Calculated properties

* Au3Si (Pnma): DFT (r2SCAN) volume 17.5 Å³ per atom
* antifluorite dicalcium germanide: MS2 volume 30.6 Å³ per atom [observed: Ca2Ge (P63mc): volume 31.39 Å³/atom (diffraction)]
* Tl5ScO4 (P21/m): r2SCAN+rVV10 volume 20.3 Å³ per atom
* Mg4TiSiO8 (No. 31): r2SCANh volume 10.7 Å³ per atom
* TaPO2N2 (No. 9): r2SCAN+rVV10 volume 9.2 Å³ per atom
* MgPdTe (F-43m): DFT (r2SCAN) volume 21.4 Å³ per atom
* CrNb2O6 (No. 65): r2SCAN+U volume 13.3 Å³ per atom
* Ti2CrIr3Ga3 (P63/mcm): DFT-PBE volume 14.8 Å³ per atom
* InAlN2 (R-3m): DFT (LDA) volume 10.2 Å³ per atom
* RbLu2F7 (No. 227): DFT-PBE volume 16.5 Å³ per atom
* cubic antiperovskite K3BrO: PET-MAD-S 1.6 (machine-learned potential) volume 28.0 Å³ per atom
* K4Ta3NbO12 (Im-3m): DFT (r2SCAN) volume 12.7 Å³ per atom